Calculations on ZnCrTiSe3S in P3m1 with r²SCAN+rVV10 (remark: the magnetic order is undecided) yield a largest atomic moment of 2.90 μB, a magnetisation of 0.16 T and a lead of parallel spins over the best other order of -8 meV per magnetic atom. With r2SCAN, we obtain for ZnCr2Te4 in Fd-3m a largest atomic moment of 3.14 μB, a magnetisation of 0.38 T and a lead of parallel spins over the best other order of 11 meV per magnetic atom. With r2SCAN, we obtain for WNF in P-62m a largest atomic moment of 0.41 μB, a magnetisation of 0.00 T, a size of the spin polarisation at Fermi level of 0.00 % and a lead of parallel spins over the best other order of -43 meV per magnetic atom. With r²SCAN+U, we obtain for copper(II) tantalate in Pbcn a largest atomic moment of 0.75 μB, a magnetisation of 0.00 T and a lead of parallel spins over the best other order of -2 meV per magnetic atom. Calculations on CuNiFeKrS4 in P2_1/c with r²SCAN+rVV10 yield a largest atomic moment of 3.23 μB, a magnetisation of 0.00 T, a size of the spin polarisation at Fermi level of 0.00 % and a lead of parallel spins over the best other order of -133 meV per magnetic atom. With r2SCAN, we obtain for Mn3Pt7Au2 in C2221 a largest atomic moment of 4.15 μB, a magnetisation of 0.85 T, a size of the spin polarisation at Fermi level of 1 % and a lead of parallel spins over the best other order of 18 meV per magnetic atom. With r2SCAN, we obtain for V3ZnC2 in P6_3/mmc (remark: the magnetic order is undecided) a largest atomic moment of 0.15 μB, a magnetisation of 0.00 T, a size of the spin polarisation at Fermi level of 0.00 % and a lead of parallel spins over the best other order of -1 meV per magnetic atom. Calculations on V7Mn5C4 in P4/mmm with r2SCAN yield a largest atomic moment of 2.62 μB, a magnetisation of 0.51 T and a size of the spin polarisation at Fermi level of 33 %. Calculations on TiV3 in P4/nmm with r2SCAN yield a largest atomic moment of 1.72 μB, a magnetisation of 0.00 T, a size of the spin polarisation at Fermi level of 0.00 % and a lead of parallel spins over the best other order of -62 meV per magnetic atom. With r²SCAN+rVV10, we obtain for FeSn16(BF4)7F28 in Cm (remark: the magnetic order is undecided) a largest atomic moment of 3.77 μB, a magnetisation of 0.05 T and a lead of parallel spins over the best other order of 0.0 meV per magnetic atom. As measured, Ba2MnMoO6 (Fm-3m) has an ordered moment of 3.87 μB (for Mn, in a non-collinear model, at 1.5 K, by neutron diffraction, on a powder). With r2SCAN, we obtain for double perovskite Ba2MnMoO6 a largest atomic moment of 4.13 μB, a magnetisation of 0.00 T and a lead of parallel spins over the best other order of -23 meV per magnetic atom. Calculations on YNbCo in Pbcm with r2SCAN yield a largest atomic moment of 0.95 μB, a magnetisation of 0.00 T, a size of the spin polarisation at Fermi level of 0.00 % and a lead of parallel spins over the best other order of -15 meV per magnetic atom. With r²SCAN+U, we obtain for Mn2VSbO6 in P2_1/c a largest atomic moment of 4.20 μB, a magnetisation of 0.00 T and a lead of parallel spins over the best other order of -22 meV per magnetic atom. Calculations on MnFe2P3 in Pnma with r2SCAN yield a largest atomic moment of 2.20 μB, a magnetisation of 0.00 T, a size of the spin polarisation at Fermi level of 0.00 % and a lead of parallel spins over the best other order of -37 meV per magnetic atom. Calculations on Ti3Cu2O in P4_132 with r2SCAN (remark: the magnetic order is undecided) yield a largest atomic moment of 0.43 μB, a magnetisation of 0.00 T, a size of the spin polarisation at Fermi level of 0.00 % and a lead of parallel spins over the best other order of -4 meV per magnetic atom. With r²SCANh, we obtain for NaMnRuF6 in P42nm a largest atomic moment of 4.23 μB, a magnetisation of 0.00 T and a lead of parallel spins over the best other order of -1 meV per magnetic atom.